First-principles data

Ga-jadeite (NaGaSi2O6) / harmonic phonons in HSE06 (as a correction to r2SCAN's) / vibrational entropy at 298 K by HSE06 151 J/(mol K) / harmonic heat capacity at 298 K by HSE06 165 J/(mol K) / ratio of the lowest phonon gap's upper edge to its lower (1 if there is no gap) by HSE06 1.07 / highest phonon at Γ without the LO shift by HSE06 1068 cm⁻¹ / most imaginary phonon (negative, or 0 if there is none) by HSE06 0 cm⁻¹ / lowest optical phonon at Γ (negative if imaginary) by HSE06 117 cm⁻¹
Cu2ZnGeSe2S2 (space group #5) / harmonic phonons in HSE06 (as a correction to r2SCAN's) / vibrational entropy at 298 K by HSE06 267.2 J/(mol K) / harmonic heat capacity at 298 K by HSE06 184.8 J/(mol K) / ratio of the lowest phonon gap's upper edge to its lower (1 if there is no gap) by HSE06 1.1 / highest phonon at Γ without the LO shift by HSE06 369 cm⁻¹ / most imaginary phonon (negative, or 0 if there is none) by HSE06 0 cm⁻¹ / lowest optical phonon at Γ (negative if imaginary) by HSE06 70 cm⁻¹
delafossite CuFeO2 / harmonic phonons in HSE06 (as a correction to r2SCAN's, with PBEsol+U's Born charges) / vibrational entropy at 298 K by HSE06 86.4 J/(mol K) / harmonic heat capacity at 298 K by HSE06 78.8 J/(mol K) / ratio of the lowest phonon gap's upper edge to its lower (1 if there is no gap) by HSE06 1.09 / most imaginary phonon (negative, or 0 if there is none) by HSE06 0 cm⁻¹ / mean phonon frequency by HSE06 328 cm⁻¹ / zero-point energy by HSE06 61.0 meV per atom; vs observed: standard entropy = 88.9 J/(mol K) (298 K), heat capacity = 19.13 cal/(mol K) (298 K)
Sr6ScGa(BO3)6 (space group R-3) / harmonic phonons in HSE06 (as a correction to r2SCAN's) / vibrational entropy at 298 K by HSE06 582 J/(mol K) / harmonic heat capacity at 298 K by HSE06 538 J/(mol K) / ratio of the lowest phonon gap's upper edge to its lower (1 if there is no gap) by HSE06 1.02 / highest phonon at Γ without the LO shift by HSE06 1343 cm⁻¹ / most imaginary phonon (negative, or 0 if there is none) by HSE06 0 cm⁻¹ / lowest optical phonon at Γ (negative if imaginary) by HSE06 98 cm⁻¹
Be3SiO5 (space group #4) / harmonic phonons in HSE06 (as a correction to r2SCAN's) / vibrational entropy at 298 K by HSE06 76.5 J/(mol K) / harmonic heat capacity at 298 K by HSE06 120.6 J/(mol K) / ratio of the lowest phonon gap's upper edge to its lower (1 if there is no gap) by HSE06 1 / highest phonon at Γ without the LO shift by HSE06 1130 cm⁻¹ / most imaginary phonon (negative, or 0 if there is none) by HSE06 0 cm⁻¹ / lowest optical phonon at Γ (negative if imaginary) by HSE06 138 cm⁻¹
ordered MgSe0.5S0.5 (space group #115) / harmonic phonons in HSE06 (as a correction to r2SCAN's) / vibrational entropy at 298 K by HSE06 57.4 J/(mol K) / harmonic heat capacity at 298 K by HSE06 44.8 J/(mol K) / ratio of the lowest phonon gap's upper edge to its lower (1 if there is no gap) by HSE06 1.15 / highest phonon at Γ without the LO shift by HSE06 330 cm⁻¹ / most imaginary phonon (negative, or 0 if there is none) by HSE06 0 cm⁻¹ / lowest optical phonon at Γ (negative if imaginary) by HSE06 108 cm⁻¹
Zn2GeSiN4 (space group #4) / harmonic phonons in HSE06 (as a correction to r2SCAN's) / vibrational entropy at 298 K by HSE06 120.0 J/(mol K) / harmonic heat capacity at 298 K by HSE06 132.0 J/(mol K) / ratio of the lowest phonon gap's upper edge to its lower (1 if there is no gap) by HSE06 1.02 / highest phonon at Γ without the LO shift by HSE06 912 cm⁻¹ / most imaginary phonon (negative, or 0 if there is none) by HSE06 0 cm⁻¹ / lowest optical phonon at Γ (negative if imaginary) by HSE06 141 cm⁻¹
Ba3Sr4O7 (space group #71) / harmonic phonons in HSE06 (as a correction to r2SCAN's) / vibrational entropy at 298 K by HSE06 447 J/(mol K) / harmonic heat capacity at 298 K by HSE06 321 J/(mol K) / ratio of the lowest phonon gap's upper edge to its lower (1 if there is no gap) by HSE06 1 / highest phonon at Γ without the LO shift by HSE06 445 cm⁻¹ / most imaginary phonon (negative, or 0 if there is none) by HSE06 0 cm⁻¹ / lowest optical phonon at Γ (negative if imaginary) by HSE06 53 cm⁻¹
VMo2O6 (space group #136) / harmonic phonons in HSE06 (with PBEsol+U's Born charges) / vibrational entropy at 298 K by HSE06 144.9 J/(mol K) / harmonic heat capacity at 298 K by HSE06 165.6 J/(mol K) / ratio of the lowest phonon gap's upper edge to its lower (1 if there is no gap) by HSE06 1.02 / highest phonon at Γ without the LO shift by HSE06 872 cm⁻¹ / most imaginary phonon (negative, or 0 if there is none) by HSE06 0 cm⁻¹ / lowest optical phonon at Γ (negative if imaginary) by HSE06 135 cm⁻¹
MgZr(BO3)2 (space group R-3) / harmonic phonons in HSE06 (as a correction to r2SCAN's) / vibrational entropy at 298 K by HSE06 136 J/(mol K) / harmonic heat capacity at 298 K by HSE06 155 J/(mol K) / ratio of the lowest phonon gap's upper edge to its lower (1 if there is no gap) by HSE06 1.26 / highest phonon at Γ without the LO shift by HSE06 1258 cm⁻¹ / most imaginary phonon (negative, or 0 if there is none) by HSE06 0 cm⁻¹ / lowest optical phonon at Γ (negative if imaginary) by HSE06 181 cm⁻¹
Ca6HfO8 (space group #225) / harmonic phonons in HSE06 (as a correction to r2SCAN's) / vibrational entropy at 298 K by HSE06 300 J/(mol K) / harmonic heat capacity at 298 K by HSE06 308 J/(mol K) / ratio of the lowest phonon gap's upper edge to its lower (1 if there is no gap) by HSE06 1.04 / highest phonon at Γ without the LO shift by HSE06 625 cm⁻¹ / most imaginary phonon (negative, or 0 if there is none) by HSE06 0 cm⁻¹ / lowest optical phonon at Γ (negative if imaginary) by HSE06 119 cm⁻¹
SrCd3O4 (space group #13) / harmonic phonons in HSE06 (as a correction to r2SCAN's) / vibrational entropy at 298 K by HSE06 224.8 J/(mol K) / harmonic heat capacity at 298 K by HSE06 176.8 J/(mol K) / ratio of the lowest phonon gap's upper edge to its lower (1 if there is no gap) by HSE06 1 / highest phonon at Γ without the LO shift by HSE06 471 cm⁻¹ / most imaginary phonon (negative, or 0 if there is none) by HSE06 0 cm⁻¹ / lowest optical phonon at Γ (negative if imaginary) by HSE06 89 cm⁻¹
Mg2ZnO3 (space group #164) / harmonic phonons in HSE06 (as a correction to r2SCAN's) / vibrational entropy at 298 K by HSE06 100.2 J/(mol K) / harmonic heat capacity at 298 K by HSE06 115.8 J/(mol K) / ratio of the lowest phonon gap's upper edge to its lower (1 if there is no gap) by HSE06 1 / highest phonon at Γ without the LO shift by HSE06 640 cm⁻¹ / most imaginary phonon (negative, or 0 if there is none) by HSE06 0 cm⁻¹ / lowest optical phonon at Γ (negative if imaginary) by HSE06 143 cm⁻¹
chalcopyrite ZnSiAs2 / harmonic phonons in HSE06 (as a correction to r2SCAN's) / vibrational entropy at 298 K by HSE06 117.6 J/(mol K) / harmonic heat capacity at 298 K by HSE06 89.2 J/(mol K) / ratio of the lowest phonon gap's upper edge to its lower (1 if there is no gap) by HSE06 1.54 / highest phonon at Γ without the LO shift by HSE06 405 cm⁻¹ / most imaginary phonon (negative, or 0 if there is none) by HSE06 0 cm⁻¹ / lowest optical phonon at Γ (negative if imaginary) by HSE06 79 cm⁻¹; vs observed: standard entropy = 133.9 J/(mol K)
Li8PbO6 (space group #148) / harmonic phonons in HSE06 (as a correction to r2SCAN's) / vibrational entropy at 298 K by HSE06 237 J/(mol K) / harmonic heat capacity at 298 K by HSE06 276 J/(mol K) / ratio of the lowest phonon gap's upper edge to its lower (1 if there is no gap) by HSE06 1.04 / highest phonon at Γ without the LO shift by HSE06 624 cm⁻¹ / most imaginary phonon (negative, or 0 if there is none) by HSE06 0 cm⁻¹ / lowest optical phonon at Γ (negative if imaginary) by HSE06 172 cm⁻¹
Li2CdGeO4 (space group #31) / harmonic phonons in HSE06 (as a correction to r2SCAN's) / vibrational entropy at 298 K by HSE06 146.4 J/(mol K) / harmonic heat capacity at 298 K by HSE06 147.2 J/(mol K) / ratio of the lowest phonon gap's upper edge to its lower (1 if there is no gap) by HSE06 1.09 / highest phonon at Γ without the LO shift by HSE06 781 cm⁻¹ / most imaginary phonon (negative, or 0 if there is none) by HSE06 0 cm⁻¹ / lowest optical phonon at Γ (negative if imaginary) by HSE06 75 cm⁻¹
DyFeO3 (space group Pnma) / harmonic phonons in HSE06 (as a correction to r2SCAN's, with PBEsol+U's Born charges) / vibrational entropy at 298 K by HSE06 102.0 J/(mol K) / harmonic heat capacity at 298 K by HSE06 99.0 J/(mol K) / ratio of the lowest phonon gap's upper edge to its lower (1 if there is no gap) by HSE06 1.05 / highest phonon at Γ without the LO shift by HSE06 668 cm⁻¹ / most imaginary phonon (negative, or 0 if there is none) by HSE06 0 cm⁻¹ / lowest optical phonon at Γ (negative if imaginary) by HSE06 79 cm⁻¹; vs observed: highest zone-centre phonon = 639 cm⁻¹ (orthorhombic perovskite, Pnma setting, Raman measurement quoted from earlier work)
GaSbO4 (space group #65) / harmonic phonons in HSE06 (as a correction to r2SCAN's) / vibrational entropy at 298 K by HSE06 96.0 J/(mol K) / harmonic heat capacity at 298 K by HSE06 106.8 J/(mol K) / ratio of the lowest phonon gap's upper edge to its lower (1 if there is no gap) by HSE06 1 / highest phonon at Γ without the LO shift by HSE06 808 cm⁻¹ / most imaginary phonon (negative, or 0 if there is none) by HSE06 0 cm⁻¹ / lowest optical phonon at Γ (negative if imaginary) by HSE06 147 cm⁻¹
ecandrewsite (ZnTiO3) / harmonic phonons in HSE06 (as a correction to r2SCAN's) / vibrational entropy at 298 K by HSE06 91.5 J/(mol K) / harmonic heat capacity at 298 K by HSE06 95.0 J/(mol K) / ratio of the lowest phonon gap's upper edge to its lower (1 if there is no gap) by HSE06 1 / highest phonon at Γ without the LO shift by HSE06 719 cm⁻¹ / most imaginary phonon (negative, or 0 if there is none) by HSE06 0 cm⁻¹ / lowest optical phonon at Γ (negative if imaginary) by HSE06 134 cm⁻¹; vs observed: standard entropy = 95 J/(mol K) (298 K)
perovskite HoGaO3 / harmonic phonons in HSE06 (as a correction to r2SCAN's) / vibrational entropy at 298 K by HSE06 99.5 J/(mol K) / harmonic heat capacity at 298 K by HSE06 97.5 J/(mol K) / ratio of the lowest phonon gap's upper edge to its lower (1 if there is no gap) by HSE06 1.05 / highest phonon at Γ without the LO shift by HSE06 686 cm⁻¹ / most imaginary phonon (negative, or 0 if there is none) by HSE06 0 cm⁻¹ / lowest optical phonon at Γ (negative if imaginary) by HSE06 85 cm⁻¹
FeVMoO7 (space group #2) / harmonic phonons in HSE06 (as a correction to r2SCAN's, with PBEsol+U's Born charges) / vibrational entropy at 298 K by HSE06 202 J/(mol K) / harmonic heat capacity at 298 K by HSE06 182 J/(mol K) / ratio of the lowest phonon gap's upper edge to its lower (1 if there is no gap) by HSE06 1.04 / highest phonon at Γ without the LO shift by HSE06 1042 cm⁻¹ / most imaginary phonon (negative, or 0 if there is none) by HSE06 0 cm⁻¹ / lowest optical phonon at Γ (negative if imaginary) by HSE06 58 cm⁻¹; vs observed: highest zone-centre phonon = 979 cm⁻¹ (powder, FT-Raman spectroscopy)
Gd5Y3O12 (space group #24) / harmonic phonons in HSE06 (as a correction to r2SCAN's, with PBEsol's Born charges) / vibrational entropy at 298 K by HSE06 438 J/(mol K) / harmonic heat capacity at 298 K by HSE06 410 J/(mol K) / ratio of the lowest phonon gap's upper edge to its lower (1 if there is no gap) by HSE06 1.03 / highest phonon at Γ without the LO shift by HSE06 579 cm⁻¹ / most imaginary phonon (negative, or 0 if there is none) by HSE06 0 cm⁻¹ / lowest optical phonon at Γ (negative if imaginary) by HSE06 97 cm⁻¹